GeS (space group P4/nmm), (101) surface, ending in Ge over S, from the bulk band edges / r²SCAN+rVV10 / surface electron affinity χ 3.66 eV [measured: GeS (Pnma): surface electron affinity 4.11 eV (photoemission ionisation energy minus band gap)]
tetragonal Ti-Mo compound TiMo7 (space group P4/mmm, No. 123) / r²SCAN / V_zz(Ti) 0.28 ×10²¹ V/m² / Ti quadrupolar asymmetry parameter η_Q 0.00 / size of the Ti NMR quadrupolar coupling C_Q 1.64 MHz / position of the highest-frequency peak in the titanium NQR spectrum 0.352 MHz
monoclinic CdHg2In3Sb3O3 (space group Cm, No. 8) / GGA-PBEsol / Voigt–Reuss–Hill shear modulus 9.29 GPa / isotropic Young's modulus in the Voigt–Reuss–Hill (VRH) scheme 24.73 GPa / Poisson's ratio (Voigt–Reuss–Hill average) 0.331 / longitudinal wave velocity of the polycrystalline aggregate 2.501 km/s / v_t (polycrystal) 1.258 km/s
monoclinic K4HClBr2 (space group P2/m, No. 10) / r²SCAN / cell length a 7.766 Å / b-axis lattice constant 4.484 Å / c-axis lattice parameter 7.791 Å / ρ 2.287 g/cm^3 / average nearest-neighbor distance 3.111 Å / conventional unit-cell parameter β 109.3 degrees
hexagonal La10In3As3 (lanthanum indium arsenide) (space group P-62m, No. 189) / r²SCAN / hydrostatic bulk modulus 49.5 GPa
SrPdGa3 (space group I4mm) / r²SCAN / atomic volume 20.4 Å³/atom
Au2Zn3 (space group Fdd2) / r²SCAN / unscreened Drude plasma energy 6.22 eV / lowest principal unscreened plasma frequency 6.03 eV / lowest plasmon energy ħω_pl 11.24 eV / localised surface plasmon Q factor (−ε_1/ε_2) for 633 nm light 0.60 / percentage of solar radiation absorbed by an opaque slab 24 % / T_vis of a 10 nm film 13 %
ZrRhSb (space group F-43m) / r²SCAN / m_e* 1.40 m_0
cubic PbSe(110)/monoclinic InTaO4(110) / r²SCAN+rVV10 / W_sep 0.66 J/m^2 / smallest cross-interface atomic separation 2.33 Å / interface dipole potential step ΔV -0.14 eV
monoclinic Sc2FeC2 (scandium iron carbide) (space group C2/m, No. 12) / r²SCAN / atomic volume 13.4 Å³/atom
Ti-Ru-Zn compound Ti3RuZn2, (101)-cut slab, ~9 Å thick ({310} of the parent cubic lattice), outermost Ti replaced by Zr / r²SCAN (remark: doubtful) / maximum spin magnetic moment on a single atom 1.198 Bohr magnetons
monoclinic LaCoB5O10 (space group P21/c, No. 14) / r²SCAN+U / Curie–Weiss temperature 8.0 K
C8H16Ba2O14 (space group P-1) / r²SCAN+rVV10 / single-crystal elastic constant C11 35.8 GPa / single-crystal elastic constant C12 23.2 GPa / single-crystal elastic constant C13 29.2 GPa / single-crystal elastic constant C22 62.2 GPa / single-crystal elastic constant C23 30.2 GPa / single-crystal elastic constant C33 90.6 GPa
trigonal RaCa2As2 (radium calcium arsenide) (space group P-3m1, No. 164) / r²SCAN+rVV10 / electron occupation of the 4s subshell per arsenic atom 1.8 / barycentre of the filled part of the As 4s band referenced to the valence band edge E_v -8.60 eV / electron occupation of the 4p subshell per arsenic atom 5.0 / barycentre of the filled part of the As 4p band referenced to the valence band edge E_v -0.57 eV
CuV2O6 (space group Pbcn) / r²SCAN / ΔE_f -2.11 eV/atom
Nb(110)/MoB(112) (α-MoB structure) / r²SCAN+rVV10 (remark: this method failed its lab check) / W_sep 4.72 J/m^2 / interfacial work of adhesion (bounded above by 2γ of the metal) 4.72 J/m^2 / Young contact angle θ_Y 25 degrees
TiSi39C40 (space group Pm), gap: HSE06, wavelength: 589, thickness: 500 / an independent-particle absorption spectrum (r²SCAN, shifted to HSE06's gap) / calculated blueshift of the optical absorption onset from the electronic band gap 0.64 eV / n(589 nm) 2.63 / birefringence at 589 nm 0.048
Cu2Fe3Sn(PO4)6 (space group P1) / r²SCAN+U / Cu-projected spin moment magnitude from a calculation with spin-orbit coupling 0.82 Bohr magnetons / Fe-projected spin moment magnitude from a calculation with spin-orbit coupling 3.97 Bohr magnetons / total spin magnetic moment with spin-orbit coupling 4.38 μB per formula unit
monoclinic Ba3BiAs (barium bismuth arsenide) (space group P21/c, No. 14) / r²SCAN+rVV10 / ΔE_f -1.24 eV/atom
NiSbS (space group P213) / r²SCAN / unscreened Drude plasma energy 2.47 eV / lowest plasmon energy ħω_pl 6.21 eV / percentage of solar radiation absorbed by an opaque slab 49 % / T_vis of a 10 nm film 28 % / mean imaginary dielectric constant ε₂ due to interband transitions at wavelengths of 800 to 2500 nm 29
orthorhombic Pb5Se2Te3 (space group Immm, No. 71), (1 0 0) surface plane, film thickness 8.9 Å / GGA-PBEsol (remark: doubtful: the cells may differ in a second way, such as a distortion that only some of them made, so their differences needn't come from the stated change) / surface ionization potential 4.63 eV
amorphous Si0.378C0.427N0.195:H (18 at.% H, ρ = 2.638 g/cm³) / r²SCAN+rVV10 (remark: a learned potential made the glass) / k_min(300 K) in the Cahill-Pohl model 1.7 W m-1 K-1 / κ_min (Cahill-Pohl, high-T limit) 2.6 W m-1 K-1 / longitudinal speed of sound 9.95 km/s / shear-wave velocity V_S 5.76 km/s
cubic Co21Ge2B6 (space group Fm-3m, No. 225), temp. 300 K / r²SCAN (remark: metallic, and in good metals electrons carry most of the heat; the lattice part leaves out scattering by electrons, so may be too high) / lattice thermal conductivity κ_L 5.7 W m-1 K-1 / lattice thermal conductivity without isotope scattering 5.7 W m-1 K-1 / polycrystalline lattice thermal conductivity (100 nm grain size) 3.9 W m-1 K-1 / thermal diffusivity due to phonons 1.6 mm²/s / constant-volume heat capacity 3.64 MJ/(m³ K) / heat-capacity-weighted phonon–phonon linewidth in per cent of frequency 1.1
CsKNaBi (space group P-3m1) / r²SCAN+rVV10 shifted to the HSE06 gap / n(0) 2.80 / optical permittivity ε_opt 7.83 / n(589 nm) 2.84 / Δn (long-wavelength limit) 0.149 / birefringence at 589 nm 0.239 / direct-transition absorption onset at α = 1 × 10⁴ cm⁻¹ 0.78 eV
cubic Cs3Cu20Te13 (cesium copper telluride) (space group Fm-3, No. 202) / r²SCAN / elastic shear modulus 17.8 GPa / Young's modulus of elasticity 48.2 GPa / Poisson ratio (ν) 0.35 / ρ 6.78 g/cm^3 / hydrostatic bulk modulus 54.0 GPa / universal anisotropy index A^U 0.95
CsRb2Ca2F7 (space group I4/mmm) / r²SCAN / atomic volume 19.2 Å³/atom
tetragonal La-Cu-Ga compound LaCuGa5 (space group P4/mmm, No. 123) / r²SCAN / reflectivity at 450 nm 69 % / reflectivity at 550 nm 73 % / reflectivity at 633 nm 72 % / reflectivity at 650 nm 72 %
hexagonal V4NiGeC2 (space group P-6m2, No. 187) / r²SCAN / average Bader volume of V 9.0 Å^3 / average Bader volume of Ni 15.6 Å^3 / average Bader volume of Ge 17.7 Å^3 / average Bader volume of C 10.4 Å^3
monoclinic FeAsO4 / r²SCAN+rVV10 (remark: not the ground state) / maximum spin magnetic moment on a single atom 3.973 Bohr magnetons [measured: ordered moment 4.01 μB (for Fe, 4.2 K, time-of-flight neutron powder diffraction)]
orthorhombic Rb2Cr3As3 (rubidium chromium arsenide) (space group Amm2, No. 38) / r²SCAN / average Bader charge of Rb 0.76 e / average Bader charge of Cr 0.69 e / average Bader charge of As -1.20 e
orthorhombic In4As3P (space group Pmm2, No. 25), In vacancy, 1a site (0, 0, 0), most favorable growth conditions for the defect / r²SCAN+rVV10 with HSE06 band edges (remark: further charges may be stable) / defect formation energy at the valence band maximum (q = +1) 2.32 eV / defect formation energy at the valence band maximum (q = -1) 3.66 eV / defect formation energy at the valence band maximum (q = -2) 4.15 eV / defect formation energy at the valence band maximum (q = -3) 4.54 eV
orthorhombic Ir-Zn-Zr-Al compound Ir6Zn3ZrAl2 (space group Immm, No. 71) / OFR2 / density of states within about 0.4 eV of the Fermi energy 0.239 states/eV per atom